Calculated properties

compound, space group, system, experiment, functional, remark, result
LiY(BH4)4, P-42m, -, -, r2SCAN+rVV10, without LO-TO splitting, highest zone-center phonon 2587 cm⁻¹
CaLa2Cu2Al7, R-3m, -, -, DFT (r2SCAN), -, colour CIELAB (L*) 84; colour CIELAB (a*) 0.00; colour CIELAB (b*) 0.00; colour CIELAB (C*) 0.00
InAl4Sb5, I-4m2, "(100) surface, 8.8 Å film", -, rev-vdW-DF2, -, surface ionization energy 4.92 eV
Ba2CaPt4Sb3, P-4m2, -, -, r2SCAN+rVV10, -, mean Bader basin volume (Ba) 25.7 Å³; mean Bader basin volume (Ca) 13.3 Å³; mean Bader basin volume (Pt) 26.8 Å³; mean Bader basin volume (Sb) 23.9 Å³
Dy(10-10)/YP(100) interface, -, -, -, r2SCAN+rVV10, -, work of separation 1.65 J/m²; shortest distance across 2.68 Å; contact potential -0.537 eV
AlAmTaO5, C2/c, -, -, DFT (r2SCAN), -, electron effective mass 1.20 electron masses
ordered Hf0.25Zr0.75Se1.5Te0.5, P3m1, -, -, rVV10, -, density of states within about 0.4 eV of the Fermi level 0.251 states/eV per atom; shear modulus (Hill average) 20.52 GPa; Young's modulus (Hill average) 50.98 GPa; elastic constant C11 90.95 GPa; elastic constant C12 20.16 GPa; elastic constant C13 12.70 GPa
α-quartz SiO2, P3221, defect pair of a carbon-on-silicon substitution and a boron-on-silicon substitution, -, DFT (r2SCAN), -, binding energy (positive if they attract) (B_Si(0) + C_Si(0) → B_Si–C_Si(0)) 0.99 eV; binding energy (positive if they attract) (B_Si(-1) + C_Si(0) → B_Si–C_Si(-1)) -0.13 eV
MgTe, Pmmn, -, MgTe (P63mc): volume 32.42 Å³/atom (diffraction), r2SCAN+rVV10, -, volume 35.1 Å³ per atom
Fe2CoAl4, I4/mmm, -, -, DFT (PBEsol), "doubtful: the average over energy may be far from the value at the Fermi level itself, and can even change the other way", density of states within about 0.4 eV of the Fermi level 0.804 states/eV per atom
C7H7AgO3S, P21/c, -, -, r2SCAN+rVV10, -, "electrons per atom (filled shells, Ag 4d) 9.9; band centre from the valence band top (filled shells, Ag 4d) -1.34 eV; electrons per atom (filled shells, H 1s) 0.7; band centre from the valence band top (filled shells, H 1s) -5.66 eV; electrons per atom (filled shells, C 2p) 2.9; band centre from the valence band top (filled shells, C 2p) -4.85 eV"
Hf4Ru3Rh, I4/mmm, -, -, DFT (r2SCAN), -, shear modulus 83.5 GPa; Young's modulus 220 GPa; Poisson ratio 0.32; density 13.7 g/cm³; hydrostatic bulk modulus 203 GPa; universal anisotropy index 0.04